Experimental results

Task: give the experimental result for CsFeCl4 (Pnma, Z = 4, diffraction).
Answer: volume of the unit cell 788 Å³

Q: What volume of the unit cell has been measured for NdB3H12 (Fm-3c, Z = 8, 298 K, diffraction)?
A: 1480 Å³.

Q: What volume of the unit cell has been measured for ThSe (NaCl type, Fm-3m, 8 atoms per cell, 298 K)?
A: 203 Å³.

Q: What volume of the unit cell has been measured for Ba2CaOsO6 (B-site ordered cubic double perovskite, Fm-3m, Z = 4, powder, 3.5 K, Rietveld refinement)?
A: 581 Å³.

Task: give the experimental result for YbIn2Ni (Cmcm, Z = 4, diffraction).
Answer: volume of the unit cell 337 Å³

Q: What volume of the unit cell has been measured for Ca3Fe2(SiO4)3 (garnet, Ia-3d, 160 atoms per cell)?
A: 1740 Å³.

Q: What volume of the unit cell has been measured for RaF2 (fluorite type, Fm-3m, 12 atoms per cell)?
A: 258 Å³.

Task: give the experimental result for Ba5Ta2Cl2O9 (P63/mmc, 36 atoms per cell, 150 K, diffraction).
Answer: volume of the unit cell 768 Å³

Task: give the experimental result for ScH15C6N3Cl3 (P21/m, 56 atoms per cell, 150 K, diffraction).
Answer: volume of the unit cell 637 Å³

Q: What volume of the unit cell has been measured for C6H4O2NI (P21, 28 atoms per cell, 213 K, diffraction)?
A: 362 Å³.

Task: give the experimental result for MnTl2As2S5 (Cmce, 80 atoms per cell, 293 K, diffraction).
Answer: volume of the unit cell 1950 Å³

Task: give the experimental result for Cs2SnBr6 (Fm-3m, Z = 4).
Answer: volume of the unit cell 1260 Å³